DFT results

r2SCAN+rVV10 predicts that BaSeS₂ in P-42₁m has a formation energy of -1.31 eV/atom.

r2SCAN+U gives lindgrenite (Cu₃Mo₂O₈(OH)₂) a formation energy of -1.40 eV/atom.

r²SCAN gives CdCrSnS₄ in Imma a formation energy of -0.73 eV/atom.

r2SCAN+U predicts that Ce3TiO7 in Cmcm has a formation energy of -3.70 eV/atom.

In the lab, Ti2Ag (I4/mmm) shows a formation enthalpy of -6.901 kJ/mol (powder, direct synthesis calorimetry). r2SCAN+D4 gives Ti₂Ag in I4/mmm a formation energy of -0.04 eV/atom.

r2SCAN+rVV10 predicts that C₄H₆CdO₆ in P-1 has a formation energy of -0.89 eV/atom.

r2SCAN+U gives SrBi2O4 in C2/c a formation energy of -1.94 eV/atom.

PET-OMat-S+D3(BJ) (machine-learned potential) predicts that In₂Al₂GaP₄As in Imm2 has a formation energy of -0.36 eV/atom.